DFT results

2.5-micrometre layer of AlGa<sub>3</sub>P<sub>4</sub> containing 8 × 10¹⁵ dopant atoms per cubic centimetre; VASP (mBJ) (remark: an upper limit); log₁₀ tunnelling current density at breakdown -20 A/cm²
tetragonal CdCs<sub>3</sub>I<sub>5</sub> (space group I4/mcm); r2SCAN+rVV10; volume per atom 47 Å³ per atom
Ag2ZnGeSe4 (space group I-4); r2SCAN+rVV10, averaged at 300 K; ⟨m<sub>h</sub>*⟩ 0.55 mₑ
tetragonal UPa<sub>2</sub>Si (space group I4/mcm); r²SCAN (remark: the magnetic order is undecided); max. atomic moment 0.68 μ_B; spontaneous magnetization 0.00 T; magnitude of the spin polarisation of the Fermi-level density of states 0.0 %; E(lowest non-FM order) − E(FM) -3 meV per magnetic atom
hexagonal MoMgN<sub>2</sub> (space group P6<sub>3</sub>/mmc), at p = 16 GPa; PET-OMat-S (machine-learned potential); volume per atom 9 Å³ per atom [measured: MoMgN2 (P63/mmc) at ambient pressure: volume = 9.68 Å³/atom (298 K, diffraction)]
(11-20)-oriented trigonal InScYN<sub>3</sub> surface (space group P3m1), slab thickness = 6.7 Å; HSE06; computed energy gap 1.8 eV
orthorhombic GaLuSr<sub>2</sub>O<sub>5</sub> (space group Ima2); r²SCAN; volume per atom 15 Å³ per atom
hexagonal Bi<sub>4</sub>Ni<sub>3</sub>KAs (space group P6/mmm); r²SCAN; volume per atom 25 Å³ per atom